Simulation summary

formula, symmetry, system, theory, remark, result, measured
Sc-Pd-Ga compound ScPd2Ga2, Pmmn, -, r²SCAN, -, permittivity at 633 nm (ε1) -4.7; permittivity at 633 nm (ε2) 15, -
cesium silver gallium fluoride Cs2AgGaF6, Fm-3m, -, r²SCAN, -, electron density of states mass 0.47 m_e; effective density of conduction states at 300 K 8.2e+18 per cm³; distance to the next conduction band 3.67 eV; hole mass 3.0 m_e; hole density of states mass 13 m_e; effective density of valence states at 300 K 1.2e+21 per cm³, -
C14H20ClIrN2S, P-1, -, r2SCAN+rVV10, -, "electrons per atom (filled shells, N 2p) 3.5; band centre from the valence band top (filled shells, N 2p) -6.10 eV; electrons per atom (filled shells, H 1s) 0.7; band centre from the valence band top (filled shells, H 1s) -5.89 eV; electrons per atom (filled shells, Ir 5d) 7.6; band centre from the valence band top (filled shells, Ir 5d) -1.58 eV", -
Ag-Au-Sn compound Ag4Au4Sn, Imm2, -, MS-B86bl, -, volume 17.7 Å³ per atom, -
K3Eu(PO4)2, P21/m, -, r²SCAN, -, mean Bader charge (K) 0.87 e; mean Bader charge (Eu) 2.20 e; mean Bader charge (P) 3.85 e; mean Bader charge (O) -1.56 e, -
barium nickel silicide BaNiSi2, R3m, -, SevenNet-0 (machine-learned potential), -, elastic constant C44 17.78 GPa; Poisson's ratio (Hill average) 0.424; longitudinal speed of sound in a polycrystal 4.090 km/s; transverse speed of sound in a polycrystal 1.481 km/s; elastic Debye temperature 181.0 K, -
Mn-Ni-Rh-Sn compound MnNiRhSn, I-4m2, -, r²SCAN, -, elastic constant (C11) 235 GPa; elastic constant (C12) 90.3 GPa; elastic constant (C13) 157 GPa; elastic constant (C33) 207 GPa; elastic constant (C44) 92.7 GPa; elastic constant (C66) 68.9 GPa, -
Ba2InSbO6, Fm-3m, -, r²SCAN, -, shear modulus 90.1 GPa; Young's modulus 225 GPa; Poisson ratio 0.25; density 7.08 g/cm³; hydrostatic bulk modulus 149 GPa; universal anisotropy index 0.00, Ba2InSbO6 (tetragonal): density = 7.33 g/cm³
ordered Hg0.5Cd0.5Te, Pnma, (410) facet, r2SCAN+rVV10, -, surface energy 0.30 J/m², -
Sn2TeSe6, C2/m, -, r2SCAN + spin-orbit coupling, "The undoped crystal's own electrons and holes change the coefficient by 10 μV/K or more up to 10¹⁹ per cm³ at 600 K and up to 10²⁰ at 900 K, and the second set's often at heavier doping and lower temperature too. Those values, of which some even have their sign reversed, hang on the gap, and on giving electrons and holes the same relaxation time. r2SCAN usually makes a gap too narrow. HSE06 gives these bands a gap of 0.58 eV", "undoped conductivity over relaxation time (third, 300 K) 0.0033 ×10¹⁸ per Ω m s; undoped conductivity over relaxation time (third, 600 K) 0.22 ×10¹⁸ per Ω m s; undoped conductivity over relaxation time (third, 900 K) 1.1 ×10¹⁸ per Ω m s", -
barium indium selenide Ba2In2Se5, Pbca, -, r2SCAN+rVV10, -, volume 30.7 Å³ per atom, volume = 30.57 Å³/atom (diffraction)
cobalt palladium antimonide CoPd6Sb, P4/mmm, -, r²SCAN, -, volume 15.2 Å³ per atom, -
C24H28Ni2, P-1, -, r2SCAN+rVV10 shifted to the HSE06 gap, -, calculated onset above band gap 0.10 eV; onset of direct absorption at 10 per μm 2.84 eV; direct absorption at 589 nm 0.00 per μm; efficiency of an ideal solar cell 0.5 μm thick by direct absorption 13.4 %, -
Y-Ru-Au-Ga compound Y2RuAuGa4, Amm2, -, r²SCAN, -, plasma frequency 3.63 eV; rms Fermi velocity 4.18 ×10⁵ m/s; resistivity times mean free path 16.6 ×10⁻¹⁶ Ω m²; lowest plasma frequency 2.73 eV; highest plasma frequency 4.53 eV; resistivity times mean free path along best axis 10.8 ×10⁻¹⁶ Ω m², -
ScAlTe3, Ama2, -, r²SCAN, -, refractive indices for light polarised (along a) 2.963; refractive indices for light polarised (along b) 2.380; refractive indices for light polarised (along c) 2.959, -
C9H14Br2N4, P21/m, -, r2SCAN + spin-orbit coupling, -, valence spin splitting 0.00 meV; valence spin splitting coefficient α 0.00 eV Å; conduction spin splitting 0.00 meV; conduction spin splitting coefficient α 0.00 eV Å, -
ordered Sn0.5Ge0.5O2, I-4m2, -, GGA-PBEsol, without LO-TO splitting, highest zone-center phonon frequency 782 cm⁻¹, -
Ta6V3Fe3C2, Imm2, -, r²SCAN, -, "electrons per atom (filled shells, C 2p) 3.3; band centre from the Fermi level (filled shells, C 2p) -4.63 eV", -
Ba-Cu-Sn compound BaCuSn2, Cmcm, -, r²SCAN, -, states at Fermi level with spin-orbit coupling 0.31 per eV per atom, -
Ba2ZrS2Te2, I4/mmm, uniaxially strained by +3% along [001], LAK, -, calculated smallest direct gap 0.474 eV, -
ordered Sc0.25Ga0.25Al0.5N, R3m, "(0001) biaxial strain, ε = +2.25%", r²SCAN, -, lattice constant a 3.265 Å; lattice constant c 31.38 Å; density 3.864 g/cm³; mean distance to the nearest neighbour 1.941 Å; shortest distance from Sc to its first shell of neighbours 2.045 Å; longest distance from Sc to its first shell of neighbours 2.128 Å, -
barium calcium iron oxide BaCaFe4O7, Cc, -, r2SCAN+U, -, isochoric specific heat at 298 K 0.512 J/(g K), -
CaPtIn2, Cmcm, -, r²SCAN, -, "rms displacement at 298 K (Ca, a) 0.106 Å; rms displacement at 298 K (Ca, b) 0.094 Å; rms displacement at 298 K (Ca, c) 0.118 Å; rms displacement at 298 K (Pt, a) 0.085 Å; rms displacement at 298 K (Pt, b) 0.091 Å; rms displacement at 298 K (Pt, c) 0.088 Å", -
palladium bismuth arsenide Pd5BiAs, P4/mmm, -, r²SCAN, -, states at the Fermi level per eV per atom of its element (Pd 4d) 0.48; states at the Fermi level per eV per atom of its element (Bi 6s) 0.11; states at the Fermi level per eV per atom of its element (Bi 6p) 0.82; states at the Fermi level per eV per atom of its element (As 4s) 0.14; states at the Fermi level per eV per atom of its element (As 4p) 0.54, -
ordered Ba0.5Ca0.5As, P-6m2, -, HSE, -, calculated smallest direct gap 1.116 eV, -
beta-Tl2TeO3, -, "H_i, in the growth limit that most favours this defect", r2SCAN+rVV10 with HSE06 band edges, -, formation energy with Fermi level in mid gap 0.57 eV, -
La-Fe-Ru compound La3Fe2Ru4, P-1, -, r²SCAN, -, formation energy -0.09 eV per atom, -
TiN(001) deposited on ScPO4(100), -, -, r2SCAN+rVV10, this method failed a lab check: a work of adhesion's change between two substrates, work of separation 0.80 J/m²; work of adhesion (at most twice the metal's surface energy) 0.80 J/m²; contact angle 123 degrees, -
Ni substituting for Ti at the C49-TiSi2(021)/Si(110) interface, -, sheet concentration of 1.19×10¹⁴ atoms/cm², HSE, another sort of site lies lower; a nearly equal site gives another shift; an idealized interface; the same calculation in r2SCAN failed its lab check, shift of the electron barrier (doped less clean) 0.23 eV, -
V0.238Mo0.762Si2, P6222, random solid solution, r²SCAN, -, mixing energy -2.9 meV/atom; interaction parameter -0.049 eV per shared site; net spin moment 0.00 μB/atom; density 5.97 g/cm³; volume above Vegard's law 0.1 %, -
MgGa2SnO6, R3, -, r²SCAN, -, "electrons per atom (filled shells, Ga 4s) 0.6; band centre from the valence band top (filled shells, Ga 4s) -5.46 eV; electrons per atom (filled shells, Ga 4p) 0.8; band centre from the valence band top (filled shells, Ga 4p) -3.23 eV; electrons per atom (filled shells, Sn 5s) 0.6; band centre from the valence band top (filled shells, Sn 5s) -5.94 eV", -
NaLiSiF6, P312, -, HSE, -, calculated band gap 10.29 eV, -